Computed values

| compound | symmetry | system | method | remark | result | expt. |
|---|---|---|---|---|---|---|
| hexagonal WMo₂Te₄Se₂ | P-6m2 | - | r²SCAN+rVV10 | - | n(Te 5p) per atom summed over filled states 4.1; VBM-referenced center of mass of the occupied Te 5p partial DOS -3.04 eV; n(Se 4p) per atom summed over filled states 4.3; VBM-referenced center of mass of the occupied Se 4p partial DOS -3.86 eV | - |
| monoclinic CaSb₂ (calcium diantimonide) | P2₁/m | - | r²SCAN+rVV10 | - | bulk modulus 38 GPa | bulk modulus = 34.7 GPa (powder, synchrotron X-ray diffraction in a diamond anvil cell) |
| Hf2ZrC2 | R-3m | Sc substituting for Zr, 1 in 7 | PBEsol | - | average DOS within approximately ±0.4 eV of the Fermi level 0.489 states/eV per atom | - |
| CaLaIrCu | Amm2 | - | r2SCAN | - | cell volume per atom 23.8 Å3/atom | - |
| rhombohedral MnAl₂TiO₆ | R3 | - | r²SCAN+U and HSE06 | - | C11 399 GPa; C12 179 GPa; C13 113 GPa; C33 333 GPa; C44 94.4 GPa; C14 20.7 GPa | - |
| Zn3Si3WO12 | R3 | Li substituting for Zn, 1 in 6 | PBEsol | - | substitutional energy 0.55 eV | - |
| rhombohedral PbMgSe₂ | R3m | - | r²SCAN+rVV10 | - | hole eff. mass (directional harmonic avg.) 0.870 m_e | - |
| monoclinic BiRuO₄ | Pc | - | r2SCAN | - | bulk modulus 139 GPa | - |
| monoclinic C₄H₂Cl₂N₄O₃ | P2₁/c | - | r²SCAN+rVV10 shifted to the HSE06 gap | - | long-wavelength refractive index 1.80; electronic contribution to the dielectric constant 3.24; RI at 589 nm 1.85; static electronic birefringence 0.326; birefringence at 589 nm 0.366; Abbe number 22 | - |
| tetragonal Mo₂IrSi₃ | P4/mmm | - | rev-vdW-DF2 | - | ΔHf -0.23 eV/atom | - |
| Hg4ZnS4Se | R3m | - | SevenNet-0 (machine-learned potential) | - | bulk modulus 48 GPa | - |
| RbCr5S8 | C2/m | at 600 K | r2SCAN | - | median group velocity vg of the heat carriers in the direction of maximum thermal conductivity 2.1 km/s; median heat-carrier lifetime in the most thermally conductive direction 2.6 ps | - |
| Pt8Ag3PdGe4 | Cm | - | PBEsol | - | ΔHf -0.24 eV/atom | - |
| rhombohedral Lu₆WO₁₂ | R-3 | interstitial hydrogen atom (Hᵢ), at the chemical potential limit most favorable to the defect | r²SCAN with HSE06 band edges | - | formation energy at the VBM for charge state +1 -1.66 eV; formation energy at the VBM for charge state 0 1.63 eV; formation energy at the VBM for charge state -1 5.25 eV | - |
| rhombohedral AgInSeTe | R3m | - | PET-OMat-S (machine-learned potential) | - | GH 10.37 GPa; Hill-averaged Young's modulus 28.22 GPa; C11 61.10 GPa; C12 33.31 GPa; C13 17.68 GPa; C33 49.33 GPa | - |
| tetragonal MgZnGeO₄ | P4₁22 | temp. 300 K | r2SCAN | - | intragranular κ_lat along the a axis (grain size 100 nm) 5.4 W m-1 K-1; lattice thermal conductivity κL of an individual 100 nm crystallite along the b axis 5.4 W m-1 K-1; phonon thermal conductivity in the c direction inside one 100 nm grain 5.7 W m-1 K-1 | - |
| rhombohedral Na₂Zn(CO₃)₂ | R-3 | - | HSE06 | - | calculated direct band gap 6.37 eV; calculated energy gap including spin-orbit interaction 5.74 eV | - |
| hexagonal ordered W₀.₇₅Mo₀.₂₅Se₂ | P-6m2 | - | r²SCAN+SOC | The undoped crystal's own electrons and holes change the coefficient by 10 μV/K or more up to 10¹⁸ per cm³ at 900 K, and the second set's often at heavier doping and lower temperature too. Those values hang on the gap, and on giving electrons and holes the same relaxation time. r2SCAN usually makes a gap too narrow. HSE06 gives these bands a gap of 1.31 eV | intrinsic electrical conductivity divided by the relaxation time at 600 K 0.00052 ×10¹⁸ per Ω m s; intrinsic electrical conductivity divided by the relaxation time at 900 K 0.024 ×10¹⁸ per Ω m s | - |
| trigonal Ga₂Al₂P₃N | P3m1 | - | r2SCAN | without LO-TO splitting | ω_max(Γ) 702 cm^-1 | - |
| orthorhombic Mg₂Zn₅ | Ibam | - | r2SCAN | - | cell volume per atom 16.2 Å3/atom | - |
| monoclinic AgNiCl₄ | P2/m | - | r²SCAN+U+rVV10 | - | hole effective mass mh* at 2° from [001] 0.75 m_e; hole eff. mass (b direction) 2.4 m_e; effective hole mass along a direction tilted 2° from the normal to the b–c plane 12 m_e | - |
| rhombohedral Mg₂TaMoO₆ | R3 | - | r²SCAN+U | - | electron effective mass mn* (density of states) 13 m_e; effective density of states in the conduction band at room temperature 1.1e+21 cm^-3; energy distance to the next-lowest conduction band with the same spin orientation 0.03 eV; effective mass of holes 15 m_e; mh* (DOS) 24 m_e; NV (300 K) 3e+21 cm^-3 | - |
| triclinic Rh₃IrS₆ | P-1 | temperature: 900, bands: hse06, carriers: holes, doping: 19 | r²SCAN's bands fitted to HSE06's (with spin-orbit coupling) | - | HSE06+SOC band gap of the bands used 1.19 eV | - |
| trigonal ordered Ba₀.₅Ca₀.₅AgBi | P-3m1 | - | r²SCAN+rVV10 | - | ΔHf -0.72 eV/atom | - |